First-principles data

* NaMnTiBr6 [P312]: r2SCAN+U+rVV10 cell volume per atom 28 Å³/atom
* LiZnN [F-43m], under 15 GPa pressure: DFT (PBEsol) cell volume per atom 9 Å³/atom; vs experiment: LiZnN (F-43m) at ambient pressure: volume = 9.67 Å³/atom (diffraction)
* KTaO3 [Pm-3m], at 5 GPa: PET-OMat-S (machine-learned potential) cell volume per atom 13 Å³/atom; vs experiment: KTaO3 (Pm-3m) at ambient pressure: volume = 12.69 Å³/atom (298 K, diffraction)
* Na3TaS4 [I-43m]: DFT (r2SCAN) cell volume per atom 23 Å³/atom
* Li2PbCl6 [C2]: r2SCAN+rVV10 cell volume per atom 23 Å³/atom
* MoSeTe [R3m]: DFT-LDA cell volume per atom 22 Å³/atom
* Ti2Nb3Al15 [Immm]: DFT (r2SCAN) cell volume per atom 16 Å³/atom
* NaInO2 [R-3m]: PET-OMat-S (machine-learned potential) cell volume per atom 13 Å³/atom
* CuSi2O5 [Cmc21]: r2SCAN+rVV10 cell volume per atom 13 Å³/atom
* Ca2H2O [P-3m1]: HSE06+D3 cell volume per atom 13 Å³/atom
* GaAlAs2 [P3m1], under 8 GPa pressure: DFT (r2SCAN) cell volume per atom 21 Å³/atom
* elpasolite Cs2NaScF6: r2SCAN+rVV10 cell volume per atom 17 Å³/atom
* NbSiC2 [P3m1]: DFT (PBEsol) cell volume per atom 12 Å³/atom
* GaAs: SCAN cell volume per atom 23 Å³/atom; vs experiment: volume = 22.59 Å³/atom (diffraction)
* AcPaO4 [C2/c]: DFT (r2SCAN) cell volume per atom 15 Å³/atom
* BiF3 [I-4]: DFT (r2SCAN) cell volume per atom 14 Å³/atom; vs experiment: BiF3 (Fm-3m): volume = 12.09 Å³/atom (295 K, diffraction)
* MgPtHg8 [P4/mmm], spin-unpolarized: DFT (r2SCAN) cell volume per atom 23 Å³/atom
* SmOI [R-3m]: r2SCAN+rVV10 cell volume per atom 25 Å³/atom
* O3-NaScO2: DFT (PBEsol) cell volume per atom 12 Å³/atom; vs experiment: volume = 11.77 Å³/atom (diffraction)
* InGaBN3 [Imm2]: DFT (r2SCAN) cell volume per atom 11 Å³/atom
* LuZrCo2Si6 [Amm2]: DFT (r2SCAN) cell volume per atom 15 Å³/atom
* GdMn2Sb2 [P-3m1], at 6 GPa: DFT (PBE) cell volume per atom 22 Å³/atom
* Li4Ag2F11 [Cm]: DFT (r2SCAN) cell volume per atom 12 Å³/atom
* ilmenite AgBiO3: r2SCAN+rVV10 cell volume per atom 14 Å³/atom; vs experiment: volume = 14.81 Å³/atom (diffraction)
* LiB2H7 [Fdd2]: DFT (PBE) cell volume per atom 12 Å³/atom
* spinel MgGa2O4 [Fd-3m]: hybrid DFT (HSE06) cell volume per atom 10 Å³/atom
* cubic BAs [F-43m], -1.2% biaxial strain in the (110) plane: DFT-LDA cell volume per atom 13 Å³/atom; vs experiment: unstrained BAs (F-43m): volume = 13.63 Å³/atom (diffraction)
* SnSbAsTe [R3m]: rev-vdW-DF2 cell volume per atom 29 Å³/atom
* CsCl-type CoAl: DFT (r2SCAN) cell volume per atom 11 Å³/atom
* LaCo2B2 [I4/mmm]: r2SCAN+rVV10 cell volume per atom 13 Å³/atom
* KYS2 [R-3m]: DFT (r2SCAN) cell volume per atom 26 Å³/atom; vs experiment: volume = 25.54 Å³/atom (293 K, diffraction)
* Sr6CdH12Br2 [P-3]: DFT (r2SCAN) cell volume per atom 16 Å³/atom